{"compound": "Sc16Zr48B", "space_group": "I4/mmm", "system": "no spin", "method": "r2SCAN", "formation energy [eV per atom]": 0.1}
{"compound": "Al2NP", "space_group": "Pmn21", "method": "PET-MAD-S 1.6 (machine-learned potential)", "lowest optical phonon at the zone centre (negative if imaginary) [cm⁻¹]": 133.7, "mean lattice thermal conductivity at 300 K [W/(m K)]": 36.82, "mean lattice thermal conductivity at 300 K with a single isotope of each element [W/(m K)]": 36.82}
{"compound": "LaIr2Ga9", "space_group": "P6/mmm", "method": "r2SCAN", "site moments (La) [μB]": 0.10}
{"compound": "V3Pb", "space_group": "Cmcm", "method": "PET-OMAD-S (machine-learned potential)", "lowest optical phonon at the zone centre (negative if imaginary) [cm⁻¹]": 81.42}
{"compound": "Ge2Sb2Se5", "space_group": "P-3m1", "system": "conduction-band electrons", "method": "r²SCAN with spin–orbit coupling", "remark": "The undoped crystal's own electrons and holes change the coefficient by 10 μV/K or more up to 10¹⁹ per cm³ at 600 K and up to 10¹⁹ at 900 K, and the second set's often at heavier doping and lower temperature too. Those values, of which some even have their sign reversed, hang on the gap, and on giving electrons and holes the same relaxation time. r2SCAN usually makes a gap too narrow. HSE06 gives these bands a gap of 0.38 eV", "highest power factor over relaxation time (with a coefficient of at least 100 microvolt per K, 300 K) [×10¹⁰ W/(m K² s)]": 2.5}
{"compound": "Ag7In2Ga2", "space_group": "C2/m", "method": "r2SCAN", "interband ε2 (0.5 eV)": 106, "interband ε2 (0.75 eV)": 72, "interband ε2 (1 eV)": 54, "interband ε2 (1.25 eV)": 49, "interband ε2 (1.5 eV)": 38, "interband ε2 (2 eV)": 21}
{"compound": "KNa2AuO2", "space_group": "Pnnm", "method": "r²SCAN50+SOC", "calculated band gap [eV]": 6.3}
{"compound": "α-BeI2", "space_group": "Ibam", "experimental value": "volume = 34.29 Å³/atom (diffraction)", "method": "r²SCAN+rVV10", "volume [Å³ per atom]": 34}